Calculated properties

CaSi2B2O8 (P-1) was studied in DFT (r2SCAN) (remark: without LO-TO splitting), where its highest Γ-point phonon frequency equals 1220 1/cm. Experiment gives CaSi2B2O8 (Pnma) a highest zone-centre phonon of 1175 cm⁻¹ (Raman). Within HSE06+D3, HfPtSSe3 (P3m1) (+4.5% biaxial strain in the (0001) plane, other dimensions held) (remark: without LO-TO splitting) is found to have a highest Γ-point phonon frequency of 283 1/cm. Within r2SCAN+D3(BJ), VZrPtS6 (P3m1) (on the lattice of HfZrPtS6) (remark: doubtful: the result may have an error that comes from the set-up or the analysis; without LO-TO splitting) is found to have a highest Γ-point phonon frequency of 368 1/cm. Sr2Mg2HfScAu4 (C222) was studied in hybrid DFT (HSE06) (remark: without LO-TO splitting), where its highest Γ-point phonon frequency equals 273 1/cm. Within DFT (PBEsol), CaLi2Zn2 (I4/mmm) (on the lattice of CaCu2Zn2) (remark: without LO-TO splitting) is found to have a highest Γ-point phonon frequency of 452 1/cm. Ni2AuGa (P4/mmm) (+2.4% biaxial strain in the (001) plane, other dimensions held) was studied in PET-OMat-S (machine-learned potential) (remark: without LO-TO splitting), where its highest Γ-point phonon frequency equals 205 1/cm. Within MACE-MPA-0 (machine-learned potential), GaAl4PAs4 (Imm2) (remark: without LO-TO splitting) is found to have a highest Γ-point phonon frequency of 398 1/cm. Within rVV10, ZrSn2S5Se (P3m1) (on the lattice of TiSn2S5Se) (remark: without LO-TO splitting) is found to have a highest Γ-point phonon frequency of 344 1/cm. Ba2TaMoO6 (Fm-3m) was studied in r2SCAN+U (remark: without LO-TO splitting), where its highest Γ-point phonon frequency equals 809 1/cm. Within rVV10, GeSe (R-3m) (+1.2% shear strain between [1-100] and [11-20]) (remark: without LO-TO splitting) is found to have a highest Γ-point phonon frequency of 239 1/cm. As measured, unstrained GeSe (gamma, hexagonal layered, P63mc) has a highest zone-centre phonon of 269 cm⁻¹ (Raman spectroscopy). Nb3AsP2 (P-6m2) was studied in DFT (PBEsol) (remark: without LO-TO splitting), where its highest Γ-point phonon frequency equals 393 1/cm. Ba2CrNbO6 (Fm-3m) was studied in r2SCAN+U (remark: without LO-TO splitting), where its highest Γ-point phonon frequency equals 768 1/cm. Within r2SCAN+U, AgNiAuO4 (Imma) (remark: without LO-TO splitting) is found to have a highest Γ-point phonon frequency of 581 1/cm. Within r2SCAN+D3(BJ), OsOCl2 (Immm) (remark: without LO-TO splitting) is found to have a highest Γ-point phonon frequency of 860 1/cm. Within DFT (PBEsol), FeAsTe (P21/c) (remark: without LO-TO splitting) is found to have a highest Γ-point phonon frequency of 332 1/cm. Within SevenNet-0 (machine-learned potential), TaWMo2 (C2/m) (remark: without LO-TO splitting) is found to have a highest Γ-point phonon frequency of 190 1/cm.